DFT results

We ran r2SCAN and r2SCAN+rVV10 on Ba4PdP2 (space group #122) and found that its ε_inf is 11.1, its ionic dielectric constant is 15.9, its index of refraction (n) is 3.33, its optical anisotropy Δn is 0.632, its reflectance R (hν < E_g) is 0.290 and its clamped-ion polarisability is 42.1 Å³ per formula unit.
We ran DFT-r2SCAN on CaLaGe2 (space group Amm2) and found that its first-neighbor distance r(Ge–Ge) is 2.65 Å, its nearest-neighbour Ca–Ge distance is 3.13 Å and its nearest-neighbour La–Ge distance is 3.14 Å.
When TiHfS2Se2 (space group P-3m1) (at 6 GPa) is calculated with HSE06+D3(BJ), the DOS near E_F (about ±0.2 eV) is 0.102 states/eV per atom.
When Ag5Au7 (space group #12) is calculated with DFT-r2SCAN, the average Bader charge of Ag is 0.22 e and the average Bader charge of Au is -0.16 e.
We ran r2SCAN+rVV10 on Sn2Sb2Te5 (space group #164) and found that its occupied Sb 5p band center relative to the Fermi level is -4.19 eV, its number of 5s electrons per tellurium atom in filled states is 1.8, its occupied Te 5s band center relative to the Fermi level is -11.61 eV, its number of 5p electrons per tellurium atom in filled states is 4.2 and its occupied Te 5p band center relative to the Fermi level is -3.15 eV.
Experiment gives TiTe2 (P-3m1) a band gap of 0 eV (metallic, no gap). We ran vdW-DF3-opt2 on 1T-TiTe2 (space group P-3m1) and found that its computed band gap is 0.00 eV.
We ran DFT-r2SCAN on Ta4Mn3Fe (space group #47) and found that its number of 5d electrons per tantalum atom in filled states is 4.0, its occupied Ta 5d band center relative to the Fermi level is -2.91 eV, its number of 3d electrons per manganese atom in filled states is 6.0, its occupied Mn 3d band center relative to the Fermi level is -1.99 eV, its number of 3d electrons per iron atom in filled states is 6.9 and its occupied Fe 3d band center relative to the Fermi level is -2.21 eV.
We ran r2SCAN+rVV10 on Ag4CuCl8 (space group C2/m) and found that its magnetic moment at the Cu site is -0.50 μB.
Experimentally, unstrained Cs2PtCl6 (Fm-3m) has a volume of 29.35 Å³/atom (diffraction). We ran vdW-DF3-opt1 on vacancy-ordered double perovskite Cs2PtCl6 (+0.8% [110] uniaxial strain) and found that its atomic volume is 28.2 Å3/atom.
We ran r2SCAN+rVV10 on tetragonal W5Si3 (100) covered by tetragonal NbAs (001) and found that its shortest interatomic distance across the interface is 2.60 Å.
When Rh2O3(II)-type Al2O3 (at T = 300 K) is calculated with DFT-r2SCAN, the cubic force at classical thermal amplitudes (% of harmonic) is 10, the four-phonon scattering as a percentage of all scattering of heat-carrying phonons is 3 and the tunnelling contribution as a percentage of thermal conductivity is 4.
When Nb4CoRu5 (space group #12) is calculated with DFT-r2SCAN, the average Bader charge of Nb is 1.23 e, the average Bader charge of Co is -0.32 e and the average Bader charge of Ru is -0.92 e.
When La3TeS2 (space group #164) is calculated with DFT-r2SCAN, the cell length a is 4.290 Å, the unit-cell parameter c is 10.63 Å, the crystal density is 5.962 g/cm³ and the ⟨d_NN⟩ is 2.993 Å.
We ran vdW-DF3-opt2 on LiAuS (space group #63) and found that its frequency of the lowest Γ-point optical mode (negative values denote imaginary frequencies) is 47.44 cm⁻¹.
We ran DFT-r2SCAN on La4RhPtAu2 (space group #10) (remark: metallic, and in good metals electrons carry most of the heat) and found that its K/μ is 2.71, its longitudinal acoustic velocity is 3.26 km/s, its transverse sound velocity is 1.62 km/s, its average acoustic velocity is 1.82 km/s, its θ_D is 178 K and its minimum lattice contribution to the thermal conductivity is 0.39 W/(m K).
We ran DFT-HSE06 on LiCaYMg3N4 (space group P1) and found that its computed band gap is 3.19 eV.
When Ag2GaSbS4 (space group #31) is calculated with DFT-r2SCAN, the K/μ is 2.86, the longitudinal acoustic velocity is 3.81 km/s, the transverse sound velocity is 1.86 km/s, the average acoustic velocity is 2.09 km/s, the θ_D is 218 K and the minimum lattice contribution to the thermal conductivity is 0.52 W/(m K).
When KGaCl4 (space group #62) is calculated with r2SCAN+rVV10, the m_e*[010] is 0.45 m0, the electron effective mass m_e* along the c direction is 0.62 m0 and the electron mass parallel to the a-axis is 0.83 m0.
When CsBiMgI6 (space group P312) is calculated with r2SCAN+rVV10, the distance to the convex hull is 57 meV/atom, the cohesive energy (E_coh) is 2.54 eV per atom, the crystal density is 4.30 g/cm³ and the formation energy with SOC is -0.955 eV per atom.
We ran DFT-r2SCAN on SrCuAgGeSSe3 (space group #1) and found that its computed band gap is 0.86 eV.
We ran HSE12+SOC on the BaCuSi (100) surface (space group #129) (film thickness 10.4 Å) and found that its DOS near E_F (about ±0.2 eV) is 0.260 states/eV per atom.
We ran r2SCAN+rVV10 on the SrTe (101) surface (space group #129) and found that its specific surface energy is 0.45 J/m2.
We ran DFT-r2SCAN on Eu2OsH6 (space group Fm-3m) and found that its net magnetic moment μ is 1.56 Bohr magnetons per atom.
We ran DFT-r2SCAN on Li3Ag2NpS6 (space group #12) and found that its electric field gradient V_zz at Ag is 1.81 ×10²¹ V/m² and its silver electric field gradient (EFG) asymmetry parameter is 0.72.